DFT results

crystal; space group; functional; E_form [eV atom⁻¹]; experimental value
CeSrO3; P3m1; GGA-PBE; -3.1; CeSrO3 (Pnma): formation enthalpy -1687 kJ/mol (298.15 K, solution calorimetry in HCl + KI)
GaLiF4; P3; r²SCAN; -3.0; -
MoWKO6; F-43m; GGA-PBE; -2.1; -
In7V2C; R-3m; r²SCAN; -0.1; -
SrHgAsF; P4/nmm; r²SCAN; -1.9; -
Fe2HgK2O5; P2/c; r²SCAN+U; -1.5; -
CoVLi2As2; P-4m2; GGA-PBE; -0.5; -
BeRb2P2; Cmc21; r²SCAN+rVV10; -0.5; -
HfOsIrSn; F-43m; GGA-PBE; -0.3; -
ZnTe; F-43m; HSE; -0.6; formation enthalpy -28.1 kcal/mol, or -0.609 eV/atom (298 K)
NeIn; P-3m1; r²SCAN+rVV10; 0.0; -
C8N4S6; P-1; r²SCAN+D4; 0.4; -
InZnNaCl4; Pnma; r²SCAN+rVV10; -1.5; -
ZrBa2NaN3; P4/nmm; r²SCAN; -0.9; -
Fe2MnAs; Fm-3m; r²SCAN; 0.1; -
2H-TaS2; P63/mmc; vdW-DF3-opt2; -1.1; formation enthalpy -354 kJ/mol (powder, Kubaschewski's thermochemical tables)